Calculated properties

When orthorhombic Zn3B2O6 (Pnnm, no. 58) is calculated with HSE06, the calculated band gap is 4.75 eV.
When monoclinic TlPtPd2Ra2 (Cm, no. 8) is calculated with r2SCAN, the density is 10.20 g/cm³, the cohesive energy is 3.65 eV/atom and the states at Fermi level is 0.371 per eV per atom.
When B20 FeSi (+2% equibiaxial strain in (111)) is calculated with PET-MAD-S 1.6 (machine-learned potential), the energy relative to the unstrained cell is 11.94 meV/atom and the mean in-plane stress, positive in tension is 8.537 GPa.
When vacancy-ordered double perovskite Cs2TeCl6 (Fm-3m, no. 225) is calculated with r2SCAN, the electronic permittivity by r2SCAN is 3.30.
When hexagonal PtMo3S8 (P-6m2, no. 187) is calculated with LDA (VWN), the calculated band gap is 0.00 eV.
When antifluorite Na2Te (-1% [001] uniaxial strain) is calculated with PBEsol, the volume is 31.7 Å³/atom. Measurements on unstrained Na2Te (Fm-3m) find a volume of 32.60 Å³/atom (diffraction).
We ran PBE on rhombohedral W2Rb3Cl9 (R3m, no. 160) and found that its energy of formation is -1.36 eV/atom. In experiments on W2Rb3Cl9 (phase not stated), the formation enthalpy is -1.834 eV/atom (298 K, combustion and solution calorimetry).
When orthorhombic Ag2YLuS4 (Imm2, no. 44) is calculated with DD-r2SCANH with spin-orbit coupling, the calculated band gap is 2.18 eV.
When pyrochlore La2Ti2O7 (Fd-3m) is calculated with r2SCAN, the density is 5.69 g/cm³, the energy above competing phases is 62 meV/atom and the cohesive energy is 6.95 eV/atom. When La2Ti2O7 (P21) is measured, the density is 5.6 g/cm³.
When hexagonal BiAuCa (P63mc, no. 186) is calculated with r2SCAN, the density is 9.43 g/cm³, the energy above competing phases is 47 meV/atom, the cohesive energy is 3.36 eV/atom and the states at Fermi level is 0.05 per eV per atom.
When trigonal ScYO3 (P3m1, no. 156) is calculated with r2SCAN (remark: doubtful: it includes the strain energy of another functional's geometry), the energy of formation is -3.80 eV/atom.
We ran r2SCAN on hexagonal BiNa3 (P63/mmc, no. 194) and found that its lattice constant a is 5.417 Å, its lattice constant c is 9.621 Å, its density is 3.776 g/cm³, its mean distance to the nearest neighbour is 3.166 Å and its shortest distance between two atoms is 3.127 Å. As measured, it has a = 5.45, c = 9.66 Å (Na3As type) and a density of 3.7 g/cm³.
We ran PBE on an atomically thin sheet of C (uniaxially strained in-plane by +2%, normal to a shortest lattice vector) and found that its energy relative to the unstrained cell is 10.80 meV/atom and its uniaxial stress, positive in tension is 6.559 N/m.
When monoclinic S3F9As (Cm, no. 8) is calculated with r2SCAN+D4, the energy of formation is -1.63 eV/atom.
When orthorhombic Al2Ba3Si2 (Immm, no. 71) is calculated with r2SCAN+rVV10, the density is 3.97 g/cm³, the energy above competing phases is -13 meV/atom, the cohesive energy is 3.87 eV/atom and the states at Fermi level is 0.40 per eV per atom.
When tetragonal Al2ZnSrSi (I4mm, no. 107) is calculated with PBEsol, the phonon-limited resistivity at 300 K is 25.9 μΩ cm.
When triclinic Al5Mg3YSi3N12 (P1, no. 1) is calculated with HSE06, the calculated least direct gap is 5.05 eV.
We ran r2SCAN on zinc-blende CoO and found that its net moment is 0.00 μB/atom.
We ran r2SCAN+rVV10 on monoclinic Co3O4 (P2/m, no. 10) and found that its net moment is 0.00 μB/atom.
We ran r2SCAN on Ti4FeGeSb2 (I4/mcm) (no spin) and found that its density is 7.05 g/cm³, its cohesive energy is 4.45 eV/atom and its states at Fermi level is 1.727 per eV per atom.
When 3C-SiC (F-43m, no. 216) (-2% [001] uniaxial strain) is calculated with PBEsol, the density is 3.233 g/cm³, the mean distance to the nearest neighbour is 1.884 Å, the shortest distance from C to its first shell of neighbours is 1.884 Å, the longest distance from C to its first shell of neighbours is 1.884 Å and the mean transverse strain is 0.552 %. When unstrained SiC (3C, F-43m) is measured, the density is 3.2 g/cm³ (300 K).
When orthorhombic Ga2ZnSe4 (Pmm2, no. 25) is calculated with r2SCAN, the hole mass in the heaviest direction is 31.28 mₑ, the holes' distance to the next band at their edge is 1.41 eV, the electrons' least distance to the next band, among the states near their edge is 1.28 eV, the holes' least distance to the next band, among the states near their edge is 0.79 eV, the distance from the electrons' edge to the other spin's is 0.00 eV and the distance from the holes' edge to the other spin's is 0.00 eV.
When alpha-rhombohedral B (-2.4% equibiaxial strain in (10-10)) is calculated with PBEsol (remark: without LO-TO splitting), the top optical phonon is 1254 cm-1.
When VTaC2 (I41/amd) is calculated with PBEsol, the lattice constant a is 4.316 Å, the lattice constant c is 8.581 Å, the density is 10.63 g/cm³, the mean distance to the nearest neighbour is 2.120 Å, the shortest distance from Ta to its first shell of neighbours is 2.158 Å and the longest distance from Ta to its first shell of neighbours is 2.183 Å.